r2SCAN meta-GGA gives hexagonal Mg6In2Al (P-62m) a mean Bader charge (Mg) of 1.39 e, a mean Bader charge (In) of -2.59 e and a mean Bader charge (Al) of -3.14 e.

r²SCAN with spin–orbit coupling gives Mn5Co (C2/m) an orbital moments (spins along b, Co) of 0.050 μB.

DFT (PBEsol) gives a (105) slab of tetragonal La3Ni4P4O2 (I4/mmm) (spin-restricted) a work function of 3.27 eV.

LAK predicts that hexagonal Ra2SrBr6 (P-62m) (remark: doubtful: it includes the strain energy of another functional's geometry) has a formation energy of -2.62 eV per atom.

HSE06 hybrid DFT gives a Hf_Zr center (next to 5 Rh and 3 Ru) in trigonal Zr3RuRh2 (P-3m1) (site fraction 1/18) a substitution energy of -0.18 eV.

rVV10 gives 1T-PtS2 (biaxially strained by -1.5% in the (10-10) plane) an energy relative to the unstrained cell of 3.137 meV/atom and a mean in-plane stress, positive in tension of -1.799 GPa.

r²SCAN+rVV10 gives the (001) surface of CaLa2Se4 (I-42d) (ending in half a plane of La over 2 Se, from the bulk band edges) a surface ionization energy of 4.78 eV.

r2SCAN meta-GGA predicts that Pu3PtIn3Ge2 (P-62m) has a quadrupole coupling size (Ge) of 65.7 MHz and a highest NQR line (Ge) of 11.0 MHz.

r²SCAN with spin–orbit coupling gives n-type carriers in orthorhombic Cd2ZnO3 (Imm2) (remark: The undoped crystal's own electrons and holes change the coefficient by 10 μV/K or more up to 10¹⁸ per cm³ at 600 K and up to 10¹⁹ at 900 K, and the second set's often at heavier doping and lower temperature too. Those values hang on the gap, and on giving electrons and holes the same relaxation time. r2SCAN usually makes a gap too narrow. HSE06 gives these bands a gap of 1.25 eV) a Seebeck coefficient at 900 K (doping 1e+18 per cm³) of -109 μV/K, a Seebeck coefficient at 900 K (doping 1e+19 per cm³) of -121 μV/K and a Seebeck coefficient at 900 K (doping 1e+20 per cm³) of -75 μV/K.

r2SCAN meta-GGA gives orthorhombic MoRu3 (Pmm2) (+2% uniaxial strain parallel to [010]) a lattice constant a of 2.737 Å, a lattice constant b of 4.419 Å, a lattice constant c of 4.693 Å, a density of 11.68 g/cm³, a mean distance to the nearest neighbour of 2.686 Å and a shortest distance from Ru to its first shell of neighbours of 2.679 Å.

r2SCAN meta-GGA gives tetragonal Si2CGe (P-4m2) (-1.5% axial strain along [100] at fixed cross-section) a lowest optical phonon at the zone centre (negative if imaginary) of 91.39 cm⁻¹.

r2SCAN meta-GGA predicts that BaTeO4 (P21/c) has a volume of 16.9 Å³ per atom. Experimentally, BaTeO4 (P21/c) has a volume of 16.71 Å³/atom (295 K, diffraction).

r2SCAN meta-GGA predicts that monoclinic La4Pd5Au2 (P2/m) has a states at the Fermi level of 0.39 per eV per atom.

SCAN+rVV10 gives monoclinic In3GaAs2NSb (Cm) (remark: doubtful: it includes the strain energy of another functional's geometry) an energy of mixing from In3GaAs3Sb and In3GaN3Sb in the Cm structure of 127.6 meV/atom.

r2SCAN meta-GGA gives Ti8V2Ir (C2/m) a theoretical band gap with spin-orbit coupling of 0.00 eV.

HSE06 with spin–orbit coupling predicts that p-type transport in monoclinic LaBi5O9 (Cm) has a highest power factor over relaxation time (300 K) of 10 ×10¹⁰ W/(m K² s), a highest power factor over relaxation time (600 K) of 13 ×10¹⁰ W/(m K² s) and a highest power factor over relaxation time (900 K) of 14 ×10¹⁰ W/(m K² s).